HISS gives MgCu2Ga (P4/mmm) (+1.2% shear strain between [100] and [001]) a lowest optical phonon at the zone centre (negative if imaginary) of 83.71 cm⁻¹.
PET-OMat-S (machine-learned potential) predicts that RuWP$_{2}$ (No. 194) (remark: without LO-TO splitting) has a highest zone-center phonon of 387 cm⁻¹.
r2SCAN + spin-orbit coupling gives hole carriers in C$_{6}$H$_{16}$N$_{2}$O$_{10}$Te$_{2}$V$_{2}$ (No. 2) a highest power factor over relaxation time (300 K) of 7.0 ×10¹⁰ W/(m K² s), a highest power factor over relaxation time (600 K) of 11 ×10¹⁰ W/(m K² s) and a highest power factor over relaxation time (900 K) of 12 ×10¹⁰ W/(m K² s).
r2SCAN shifted to the HSE06 gap gives AlSnO(BO$_{3}$) (No. 62) a refractive index at 589 nm (along a) of 1.97, a refractive index at 589 nm (along b) of 2.19 and a refractive index at 589 nm (along c) of 2.01.
r²SCAN predicts that PbZn$_{4}$S$_{3}$Se$_{2}$ (No. 107) has a formation energy of -0.6 eV per atom.
r2SCAN+rVV10 gives NaCu2ThCl8 (P-1) an energy above hull of 62 meV/atom, a cohesive energy of 3.87 eV/atom, a density of 3.60 g/cm³ and a formation energy with spin-orbit coupling of -1.687 eV/atom.
r²SCAN gives the (20-1) facet of Ba$_{2}$AgMoO$_{6}$ (No. 12) (terminated by a half layer of Ag over BaO$_{2}$) an outer atoms move out from slab middle (Ag) of -0.09 Å.
PET-OMat-S (machine-learned potential) gives TiCo6Al6 (Immm) a formation energy of -0.4 eV per atom.
r2SCAN+rVV10 gives SrSbSe$_{3}$ (No. 19) a mean Bader charge (Sr) of 1.51 e, a mean Bader charge (Sb) of 0.99 e and a mean Bader charge (Se) of -0.83 e.
HSE gives a Cu interstitial defect in WO(P$_{2}$O$_{7}$) (No. 12) (remark: further charges may be stable) a transition level above valence band (+2/+1) of 1.99 eV, a transition level below conduction band (+2/+1) of 1.60 eV, a transition level above valence band (+1/0) of 3.04 eV and a transition level below conduction band (+1/0) of 0.55 eV.
DD-r2SCANH predicts that AgMgBO$_{3}$ (No. 2) has a computed smallest direct gap of 4.522 eV.
GGA-PBEsol predicts that SrMn$_{2}$NAs (No. 63) has a largest spin moment on one atom of 2.175 μB.
r²SCAN predicts that RbK2H3 (P-3m1, #164) has a nearest neighbours (K–H) of 2.85 Å and a nearest neighbours (Rb–H) of 2.95 Å.
r2SCAN shifted to the HSE06 gap gives RbTlRhF6 (P312, #149) a computed onset above band gap of 0.13 eV and an onset of direct absorption at 10 per μm of 0.93 eV.
r²SCAN predicts that Y$_{3}$Pt$_{5}$Si (No. 74) has a mean Bader charge (Y) of 1.82 e, a mean Bader charge (Pt) of -1.29 e and a mean Bader charge (Si) of 1.02 e.
MACE-MPA-0 (machine-learned potential) gives Zr$_{2}$FeIn$_{3}$ (No. 194) (remark: not the ground state) an elastic constant C44 of 56.04 GPa, a Poisson's ratio (Hill average) of 0.270, a longitudinal speed of sound in a polycrystal of 4.356 km/s, a transverse speed of sound in a polycrystal of 2.446 km/s and an elastic Debye temperature of 297.1 K.
r²SCAN gives Y$_{3}$AgSiS$_{7}$ (No. 173) an electrons per atom (filled shells, Ag 4d) of 9.7, a band centre from the valence band top (filled shells, Ag 4d) of -3.92 eV, an electrons per atom (filled shells, Y 4d) of 1.7, an electrons per atom (filled shells, Si 3p) of 2.2, an electrons per atom (filled shells, S 3p) of 4.7 and a band centre from the valence band top (filled shells, S 3p) of -2.50 eV.
r²SCAN predicts that Ba$_{3}$Pt$_{8}$Au (No. 160) has an electrons per atom (filled shells, Ba 5p) of 6.0, a band centre from the Fermi level (filled shells, Ba 5p) of -12.80 eV, an electrons per atom (filled shells, Pt 5d) of 9.1, a band centre from the Fermi level (filled shells, Pt 5d) of -2.71 eV, an electrons per atom (filled shells, Au 5d) of 9.8 and a band centre from the Fermi level (filled shells, Au 5d) of -3.26 eV.
r²SCAN gives La$_{2}$Pt$_{5}$Zn$_{5}$ (No. 47) a plasma frequency of 4.61 eV, a rms Fermi velocity of 6.02 ×10⁵ m/s, a resistivity times mean free path of 15.1 ×10⁻¹⁶ Ω m², a lowest plasma frequency of 3.50 eV, a highest plasma frequency of 5.85 eV and a resistivity times mean free path along best axis of 9.87 ×10⁻¹⁶ Ω m².
RS-DDH predicts that SnO$_{2}$ (No. 12) has a computed smallest direct gap of 3.765 eV. Measurements on SnO2 (P42/mnm) find a band gap of 3.6 eV (bulk).
r²SCAN gives TiNbNi (No. 46) a volume of 15 Å³ per atom.
r2SCAN+rVV10 predicts that HfNi2Al5 (I4/mmm) has a magnetic moment of 0.0 μB per atom.
r2SCAN+rVV10 with HSE06 band edges gives the cubic SrF$_{2}$ (110)/tetragonal LaOF (100) heterointerface, fit 2 a valence offset (film less substrate) of -2.94 eV and a conduction offset (film less substrate) of -0.268 eV.
r²SCAN predicts that Ca$_{3}$Zn$_{3}$Ga$_{2}$ (No. 63) has an electrons per atom (filled shells, Zn 3d) of 10, a band centre from the Fermi level (filled shells, Zn 3d) of -7.35 eV, an electrons per atom (filled shells, Ga 4s) of 1.6, a band centre from the Fermi level (filled shells, Ga 4s) of -6.17 eV, an electrons per atom (filled shells, Ga 4p) of 3.5 and a band centre from the Fermi level (filled shells, Ga 4p) of -2.02 eV.
r²SCAN predicts that Y3Rh3Ga8 (Immm) has a rms displacement at 298 K (Ga, a) of 0.081 Å, a rms displacement at 298 K (Ga, b) of 0.086 Å and a rms displacement at 298 K (Ga, c) of 0.084 Å.
rVV10 gives Ag$_{2}$Nb(S$_{2}$)(P$_{2}$S$_{6}$) (No. 62) a lattice constant a of 12.225 Å, a lattice constant b of 26.992 Å and a lattice constant c of 6.857 Å. Measurements on Ag2Nb(S2)(P2S6) (Pnma) find a = 12.219, b = 26.372, c = 6.752 Å (diffraction, on the paper's own axes).
HSEsol gives RhSiTe (No. 14) an electronic permittivity of 17.69, a lowest optical vibration at Γ of 93 cm⁻¹ and a highest vibration at Γ, with the longitudinal shift of 455 cm⁻¹.
GGA-PBEsol predicts that AlBAsSb (No. 25) (under biaxial strain of +0.5% in the (001) plane) has a lowest optical phonon at the zone centre (negative if imaginary) of 67.81 cm⁻¹, a mean lattice thermal conductivity at 300 K of 41.16 W/(m K) and a mean lattice thermal conductivity at 300 K with a single isotope of each element of 42.33 W/(m K).
r²SCAN predicts that Mg3Ag4In2 (P-3m1) has a mean Bader charge (Mg) of 1.55 e, a mean Bader charge (Ag) of -1.00 e and a mean Bader charge (In) of -0.33 e.
PBEsol+U gives MgNiO$_{2}$ (No. 123) a static dielectric constant of 11.
optPBE-vdW gives Cu$_{8}$Se (No. 139) a density of states within about 0.2 eV of the Fermi level of 0.312 states/eV per atom.
HSE gives CuGe$_{2}$P$_{3}$ (No. 44) a volume of 19 Å³ per atom.